compound; space group; theory; result; experiment
α-germanium selenide; Pnma; hybrid DFT (HSE06); theoretical direct gap Eg^dir 1.36 eV; smallest direct gap = 1.15 eV (single crystal, room-temperature absorption)
monopotassium phosphoramidate (KPO3NH3); P21/c; hybrid DFT (HSE06); "theoretical direct gap Eg^dir 6.56 eV; theoretical band-gap energy (incl. SOC) 6.52 eV"; -
C30H48O; P1; hybrid DFT (HSE06); "theoretical direct gap Eg^dir 5.20 eV; theoretical band-gap energy (incl. SOC) 5.06 eV"; -
C8H12CuN6O6; P-1; hybrid DFT (HSE06); theoretical direct gap Eg^dir 3.19 eV; -
Pb2CrF7; P21/c; hybrid DFT (HSE06); "theoretical direct gap Eg^dir 5.08 eV; theoretical band-gap energy (incl. SOC) 4.88 eV"; -
PuIBrF; R3m; r2SCAN+rVV10; "theoretical direct gap Eg^dir 0.55 eV; theoretical band-gap energy (incl. SOC) 0.47 eV"; -
Rb2UHfO6; Fm-3m; hybrid DFT (HSE06); "theoretical direct gap Eg^dir 3.73 eV; theoretical band-gap energy (incl. SOC) 3.41 eV; theoretical minimum vertical band gap in the presence of SOC 3.47 eV"; -
HgSiPH; P3m1; hybrid DFT (HSE06); "theoretical direct gap Eg^dir 2.00 eV; theoretical band-gap energy (incl. SOC) 1.27 eV; theoretical minimum vertical band gap in the presence of SOC 1.93 eV"; -
LiAuI4; P21/c; hybrid DFT (HSE06); "theoretical direct gap Eg^dir 1.33 eV; theoretical band-gap energy (incl. SOC) 0.90 eV; theoretical minimum vertical band gap in the presence of SOC 1.21 eV"; -
GeTc2O6; P42/mnm; r2SCANh; "theoretical direct gap Eg^dir 2.23 eV; density ρ 6.47 g/cm³; energy relative to the most stable decomposition products 10 meV per atom"; -
AgCdScCl6; P-31c; hybrid DFT (HSE06); "theoretical direct gap Eg^dir 4.37 eV; theoretical band-gap energy (incl. SOC) 4.31 eV"; -
Li3LaPo3; R-3; r2SCAN+rVV10; "theoretical direct gap Eg^dir 2.33 eV; theoretical band-gap energy (incl. SOC) 1.37 eV"; -
PdC10N2H8Cl4; P-1; hybrid DFT (HSE06); "theoretical direct gap Eg^dir 3.60 eV; theoretical band-gap energy (incl. SOC) 3.57 eV"; -
PaVSiO7; P213; hybrid DFT (HSE06); theoretical direct gap Eg^dir 4.63 eV; -
C15H19ClN2Pd; P-1; hybrid DFT (HSE06); "theoretical direct gap Eg^dir 3.44 eV; theoretical band-gap energy (incl. SOC) 3.41 eV"; -
Na2BO2(OH); Pnma; hybrid DFT (HSE06); theoretical direct gap Eg^dir 5.73 eV; -
NiTiTeO6; R3; r2SCAN+U; theoretical direct gap Eg^dir 2.38 eV; -
ordered CsSr0.5Ca0.5Sb; P-4m2; hybrid DFT (HSE06); "theoretical direct gap Eg^dir 2.27 eV; theoretical band-gap energy (incl. SOC) 2.09 eV; theoretical minimum vertical band gap in the presence of SOC 2.13 eV"; -
germanium disulfide (GeS2); P21/c; HSE06+D3; "theoretical direct gap Eg^dir 3.59 eV; theoretical band-gap energy (incl. SOC) 3.30 eV; density ρ 3.26 g/cm³; energy relative to the most stable decomposition products 10 meV per atom"; "GeS2 (amorphous, glass): optical gap = 3.2 eV (approximate); GeS2 (phase not stated): density = 2.94 g/cm³ (287 K)"
LiCaBi; P-62m; hybrid DFT (HSE06); "theoretical direct gap Eg^dir 1.19 eV; theoretical band-gap energy (incl. SOC) 0.61 eV; theoretical minimum vertical band gap in the presence of SOC 0.61 eV"; -
KLaTe2; R-3m; HSEsol; "theoretical direct gap Eg^dir 2.74 eV; density ρ 4.74 g/cm³; energy relative to the most stable decomposition products -70 meV per atom"; -
BaCdScF7; Cmcm; DFT (r2SCAN); theoretical direct gap Eg^dir 5.80 eV; -
copper oxysulfate (Cu2O(SO4)); C2/c; hybrid DFT (HSE06); "theoretical direct gap Eg^dir 3.72 eV; density ρ 4.55 g/cm³; energy relative to the most stable decomposition products 49 meV per atom"; Cu2O(SO4) (dolerophanite, C2/m): density = 4.16 g/cm³ (single crystal, calculated from X-ray cell)
Bi3Mg2Ta3O14; P1; hybrid DFT (HSE06); theoretical direct gap Eg^dir 4.15 eV; -